Calculated properties

Q: What does DFT-r2SCAN give for Ba2Ag4Ga3Al in P-4m2?
A: The distance to the convex hull is 76 meV atom⁻¹, the cohesive energy is 3.04 eV per atom, the density of states at the Fermi level is 0.59 per eV per atom, the band value of the electronic specific heat coefficient is 13.9 mJ/(mol K²) and the ρ is 6.66 g cm⁻³.

Q: What does r²SCAN+rVV10 give for amorphous Ta48Al27Hf25 oxide (remark: a learned potential made the glass)?
A: The S_vib at T = 300 K is 2.25 k_B per atom and the zero-point energy is 75.5 meV atom⁻¹.

Q: What does DFT-r2SCAN give for Cs2Mo3O10 in C2/c, no. 15?
A: The phonon entropy S_ph(50 K) is 75 J/(mol K), the phonon entropy S_ph(100 K) is 164 J/(mol K), the phonon entropy S_ph(200 K) is 303 J/(mol K), the phonon entropy S_ph(298 K) is 408 J/(mol K), the phonon entropy S_ph(600 K) is 628 J/(mol K) and the phonon entropy S_ph(1000 K) is 808 J/(mol K).

Task: estimate the DFT-r2SCAN result for YMgRhAu in F-43m, no. 216.
Answer: distance to the convex hull 78 meV atom⁻¹, cohesive energy 4.36 eV per atom, density of states at the Fermi level 0.58 per eV per atom, band value of the electronic specific heat coefficient 5.44 mJ/(mol K²), ρ 9.01 g cm⁻³ and formation enthalpy with spin-orbit coupling -0.697 eV per atom

Task: estimate the DFT-r2SCAN result for Li4AmSb2 in R-3m.
Answer: distance to the convex hull 13 meV atom⁻¹, cohesive energy 2.79 eV per atom, density of states at the Fermi level 0.12 per eV per atom, band value of the electronic specific heat coefficient 1.96 mJ/(mol K²), ρ 5.49 g cm⁻³ and formation enthalpy with spin-orbit coupling -0.819 eV per atom

Task: estimate the DFT-r2SCAN result for CsRb3Mg2Pb2 in Pm, no. 6.
Answer: Cv (T = 50 K) 137.6 J/(mol K), Cv (T = 100 K) 173.6 J/(mol K), Cv (T = 200 K) 191.2 J/(mol K), Cv (T = 298 K) 195.2 J/(mol K), Cv (T = 600 K) 198.4 J/(mol K) and Cv (T = 1000 K) 199.2 J/(mol K)

Task: estimate the DFT-r2SCAN result for ZrPdPtZn in F-43m.
Answer: distance to the convex hull 83 meV atom⁻¹, cohesive energy 5.05 eV per atom, density of states at the Fermi level 0.54 per eV per atom, band value of the electronic specific heat coefficient 5.12 mJ/(mol K²), ρ 11.6 g cm⁻³ and formation enthalpy with spin-orbit coupling -0.807 eV per atom

Q: What does DFT-r2SCAN give for YNi3AlB in P6/mmm?
A: The distance to the convex hull is 0.0 meV atom⁻¹, the cohesive energy is 5.24 eV per atom, the density of states at the Fermi level is 0.63 per eV per atom, the band value of the electronic specific heat coefficient is 8.94 mJ/(mol K²) and the ρ is 6.51 g cm⁻³.

Q: What does r²SCAN+rVV10 give for CuIn2Te4 in C2/m, no. 12?
A: The distance to the convex hull is 87 meV atom⁻¹, the cohesive energy is 3.03 eV per atom, the density of states at the Fermi level is 0.20 per eV per atom, the band value of the electronic specific heat coefficient is 3.22 mJ/(mol K²), the ρ is 6.43 g cm⁻³ and the formation enthalpy with spin-orbit coupling is -0.254 eV per atom.

Task: estimate the PBEsol+DMFT result for Ir4Ni in I4/m, no. 87.
Answer: electronic heat capacity coefficient 17.785 mJ/(mol K²)

Task: estimate the DFT-r2SCAN result for Au8Zn3In2 in Cmmm, no. 65.
Answer: distance to the convex hull 60 meV atom⁻¹, cohesive energy 2.96 eV per atom, density of states at the Fermi level 0.34 per eV per atom, band value of the electronic specific heat coefficient 10.5 mJ/(mol K²), ρ 13.33 g cm⁻³ and formation enthalpy with spin-orbit coupling -0.156 eV per atom

Task: estimate the PET-MAD, harmonic, at constant volume, on a structure that the potential relaxed and DFT didn't result for Ca3SiSe5 in P2_1/m, no. 11.
Answer: harmonic heat capacity at 298 K by a learned potential 208.8 J/(mol K)

Q: What does DFT-r2SCAN give for Sc4Mg3Sn in R-3m, no. 166?
A: The distance to the convex hull is 31 meV atom⁻¹, the cohesive energy is 3.31 eV per atom, the density of states at the Fermi level is 0.68 per eV per atom, the band value of the electronic specific heat coefficient is 12.88 mJ/(mol K²), the ρ is 3.41 g cm⁻³ and the formation enthalpy with spin-orbit coupling is -0.245 eV per atom.

Q: What does PBEsol+DMFT give for RhIr2 in P-3m1, no. 164?
A: The electronic heat capacity coefficient is 7.200 mJ/(mol K²).

Task: estimate the DFT-r2SCAN result for MnFe2Zn6 in C2/m, no. 12.
Answer: distance to the convex hull 60 meV atom⁻¹, cohesive energy 2.38 eV per atom, density of states at the Fermi level 0.32 per eV per atom, band value of the electronic specific heat coefficient 6.84 mJ/(mol K²) and ρ 7.69 g cm⁻³

Task: estimate the DFT-r2SCAN result for Zr3PdS in Cmcm.
Answer: distance to the convex hull 12 meV atom⁻¹, cohesive energy 5.85 eV per atom, density of states at the Fermi level 0.72 per eV per atom, band value of the electronic specific heat coefficient 8.55 mJ/(mol K²) and ρ 6.93 g cm⁻³

Task: estimate the DFT-r2SCAN result for Sc6CoSb2 in P-62m.
Answer: distance to the convex hull 11 meV atom⁻¹, cohesive energy 4.43 eV per atom, density of states at the Fermi level 0.60 per eV per atom, band value of the electronic specific heat coefficient 12.69 mJ/(mol K²), ρ 4.82 g cm⁻³ and formation enthalpy with spin-orbit coupling -0.655 eV per atom

Task: estimate the PBEsol+DMFT result for A15 Cr3Si (biaxially strained by -2.4% in the (001) plane).
Answer: electronic heat capacity coefficient 7.300 mJ/(mol K²)

Q: What does PBEsol+DMFT give for IrRh2Pt in I4/mmm, no. 139?
A: The electronic heat capacity coefficient is 12.108 mJ/(mol K²).

Task: estimate the PET-OMAD-S (machine-learned potential) result for AlB in R-3m, no. 166.
Answer: absolute entropy at 298.15 K 35.06 J/(mol K)

Q: What does PBEsol, harmonic give for fcc Pt (element: Pt)?
A: The PBEsol vibrational entropy S_vib at 298 K is 40.2 J/(mol K), the Pt-projected mean phonon frequency from PBEsol is 122 cm^-1, the PBEsol ⟨F⟩ of Pt is 191 N/m, the Pt RMS thermal displacement per Cartesian direction at 0 K from PBEsol is 0.02887 Å and the Pt RMS thermal displacement per Cartesian direction at 298 K from PBEsol is 0.069 Å.
As measured, it has a standard entropy of 41.6 J/(mol K) (298.15 K, evaluated compilation).

Task: estimate the DFT-r2SCAN result for TiTa2Se4 in C2/m.
Answer: distance to the convex hull 34 meV atom⁻¹, cohesive energy 5.41 eV per atom, density of states at the Fermi level 0.48 per eV per atom, band value of the electronic specific heat coefficient 7.98 mJ/(mol K²), ρ 8.63 g cm⁻³ and formation enthalpy with spin-orbit coupling -1.023 eV per atom

Q: What does r²SCAN+rVV10 give for CuPtTe4 in P2/m?
A: The distance to the convex hull is 76 meV atom⁻¹, the cohesive energy is 3.54 eV per atom, the density of states at the Fermi level is 0.53 per eV per atom, the band value of the electronic specific heat coefficient is 7.44 mJ/(mol K²), the ρ is 8.21 g cm⁻³ and the formation enthalpy with spin-orbit coupling is -0.152 eV per atom.

Task: estimate the DFT-r2SCAN result for Sr5Rh2Zn5 in C2/m.
Answer: distance to the convex hull 48 meV atom⁻¹, cohesive energy 2.55 eV per atom, density of states at the Fermi level 0.51 per eV per atom, band value of the electronic specific heat coefficient 14.5 mJ/(mol K²) and ρ 4.95 g cm⁻³